- Sc2MgO (R-3m, No. 166): r2SCAN density 3.13 g/cm³, energy above competing phases 60 meV/atom, cohesive energy 4.73 eV/atom, states at Fermi level 0.63 per eV per atom
- Fr2Te5 (C2/m, No. 12): r2SCAN+rVV10 electrons per atom (filled shells, Te 5s) 1.9, band centre from the valence band top (filled shells, Te 5s) -10.88 eV, electrons per atom (filled shells, Te 5p) 4.3, band centre from the valence band top (filled shells, Te 5p) -2.35 eV
- Li2FeF4 (I4/m): r2SCAN+U density 2.45 g/cm³, energy above competing phases 139 meV/atom
- La6Ru2Zn (C2/m): r2SCAN energy of formation -0.22 eV/atom
- V13O16 (Cm, No. 8): r2SCAN (remark: the magnetic order is undecided) net moment 0.17 μB/atom
- C28H30MnN6O8S2 (P-1, No. 2): r2SCAN with spin–orbit coupling spin magnetisation 0.08 T
- Tl4SrBr6 (R-3c, No. 167): r2SCAN+rVV10 quadrupole coupling size (Br) 22.5 MHz, highest NQR line (Br) 12.2 MHz
- ZnAuO2 (R-3m, No. 166): r2SCAN energy of formation -0.81 eV/atom
- LaMoN3 (Pmc2_1, No. 26): PET-OMat-S+D3(BJ) (machine-learned potential) (remark: doubtful: it relaxed to a cell whose proportions differ from the given one's by over 8%) energy of formation -1.08 eV/atom
- Re(0001)/Hf-ended SrHfO3(101) (orthorhombic perovskite structure) interface: r2SCAN+rVV10 (remark: this method failed a lab check: a work of adhesion's change between two substrates) work of separation 1.58 J/m², work of adhesion (at most twice the metal's surface energy) 1.58 J/m², contact angle 121 degrees
- ordered Mg0.25Cd0.75 (P6_3/mmc, No. 194), gap: HSE06, wavelength: 365, period: 100, width: 30, height: 150: r2SCAN, with independent particles film's refractive index n at 365 nm 0.60, film's extinction coefficient k at 365 nm 3.74
- Rb3CrH6 (110) (Fm-3m, No. 225), 6.2 Å film: r2SCAN+rVV10 surface electron affinity 1.04 eV
- La3IrPt2Sn3 (P-62m, No. 189): r2SCAN shear modulus 49.7 GPa, Young's modulus 129 GPa, Poisson ratio 0.30, density 10.6 g/cm³, hydrostatic bulk modulus 104 GPa, universal anisotropy index 0.06
- Na4PuHf3S8 (R-3m, No. 166): r2SCAN largest spin moment within a sphere 4.83 μB
- CuAuAgIn (F-43m, No. 216), on the lattice of PdAuAgIn: LAK density of states within about 0.2 eV of the Fermi level 0.255 states/eV per atom, mean Fermi velocity 13.91 10⁵ m/s
- alpha-CF4 (C2/c): HSE06+D3 (remark: doubtful: the pseudopotential, basis or grid may have caused an error) volume 13.4 Å³/atom; vs experiment: volume 13.28 Å³/atom (diffraction)
- TbAgPb (P6_3mc, No. 186), Si in dilute solid solution: r2SCAN (remark: it replaces Pb) heat of solution at saturation 0.36 eV, change of volume -13.7 Å³ per solute atom
- TlBiI4 (C2/c, No. 15): r2SCAN+rVV10 field gradient Vzz (Tl) 4.18 ×10²¹ V/m², field gradient's asymmetry (Tl) 0.59, field gradient Vzz (Bi) 1.44 ×10²¹ V/m², field gradient's asymmetry (Bi) 0.57, quadrupole coupling size (Bi) 14.7 MHz, highest NQR line (Bi) 2.38 MHz
- Cs2Li4Br5Cl (I-42m), at 1 GPa: HSE06 change in volume -4.829 %
- filled skutterudite YbFe4P12: r2SCAN plasma frequency 1.35 eV, rms Fermi velocity 1.80 ×10⁵ m/s, resistivity times mean free path 59.4 ×10⁻¹⁶ Ω m², spin polarisation of current 18 %
- Cu3Al (P4/mmm, No. 123): r2SCAN bulk modulus 152 GPa
- C12H16F6N2O4V2 (P-1, No. 2): HSE06 sizes of the largest moments within atomic spheres (V) 0.73 μB, sizes of the largest moments within atomic spheres (O) 0.12 μB
- CaCuGa (C2/m, No. 12): r2SCAN interband ε2 (0.5 eV) 53, interband ε2 (0.75 eV) 42, interband ε2 (1 eV) 36, interband ε2 (1.25 eV) 23, interband ε2 (1.5 eV) 21, interband ε2 (2 eV) 19
- ordered GaSb0.5P0.5 (I-42d, No. 122), H interstitial (H_i), in the growth that favours it most: r2SCAN with HSE06 band edges formation energy with Fermi level in mid gap 1.97 eV
- Pb3CdSe4 (R-3m, No. 166): r2SCAN+rVV10 energy above hull 24 meV/atom, cohesive energy 3.34 eV/atom, density 8.00 g/cm³, formation energy with spin-orbit coupling -0.580 eV/atom
- Ti2SnO6 (P-31m, No. 162), missing Ti atom (v_Ti): r2SCAN with HSE06 band edges (remark: further charges may be stable) transition level above valence band (-2/-4) 1.64 eV, transition level below conduction band (-2/-4) 1.84 eV
- HoTiSi (P4/nmm, No. 129): r2SCAN volume 20.3 Å³/atom
- CsRb2Ir3S6 (Cm), -2% biaxial strain in the (001) plane: PET-MAD-S 1.6+D3(BJ) (machine-learned potential) lowest optical phonon at the zone centre (negative if imaginary) 70.67 cm⁻¹
- Bi2InO4F (C2/m): r2SCAN+D3(BJ) (remark: without LO-TO splitting) top optical phonon 523 cm-1
- Er3Ga5O12 garnet: r2SCAN shifted to the HSE06 gap onset of direct absorption at 10 per μm 6.07 eV, direct absorption at 589 nm 0.00 per μm, efficiency of an ideal solar cell 0.5 μm thick by direct absorption 0.0 %
- Sc4COS2 (P2/m, No. 10): r2SCAN shear modulus 94.4 GPa, Young's modulus 229 GPa, Poisson ratio 0.21, density 3.85 g/cm³, hydrostatic bulk modulus 133 GPa, universal anisotropy index 0.09
- α-tellurium dioxide: PBEsol calculated band gap 2.81 eV; vs experiment: optical gap 3.75 eV (α)